{"compound": "cubic TaRu3", "space_group": "No. 221", "method": "PBEsol+DMFT", "electronic heat capacity coefficient γ [mJ/(mol K²)]": 11.612}
{"compound": "tetragonal nickel monosilicide (NiSi)", "space_group": "No. 141", "experimental value": "NiSi (Pnma): Sommerfeld coefficient 1.73 mJ/(mol K²)", "method": "PBEsol+DMFT", "electronic heat capacity coefficient γ [mJ/(mol K²)]": 2.714}
{"compound": "RuCo2Al", "system": "(110)-oriented slab, thickness of about 8 Å, with substitution of the outermost Al by Ga", "method": "PBEsol+DMFT", "electronic heat capacity coefficient γ [mJ/(mol K²)]": 84.56}
{"compound": "cubic TiRhCuSn", "space_group": "No. 216", "method": "PBEsol+DMFT", "electronic heat capacity coefficient γ [mJ/(mol K²)]": 2.992}
{"compound": "NiZrGeAs", "space_group": "P4/nmm", "system": "+0.75% shear strain between [110] and [001]", "method": "PBEsol+DMFT", "electronic heat capacity coefficient γ [mJ/(mol K²)]": 7.644}
{"compound": "cubic Nb6InSn", "space_group": "No. 200", "system": "+1% [001] uniaxial strain", "method": "PBEsol+DMFT", "electronic heat capacity coefficient γ [mJ/(mol K²)]": 39.928}
{"compound": "RhPd", "system": "(0001)-oriented slab, ~9 Å thick ({0001} of the parent hexagonal lattice)", "method": "PBEsol+DMFT", "electronic heat capacity coefficient γ [mJ/(mol K²)]": 7.674}
{"compound": "tetragonal CoNi5", "space_group": "No. 123", "method": "PBEsol+DMFT", "electronic heat capacity coefficient γ [mJ/(mol K²)]": 132.66}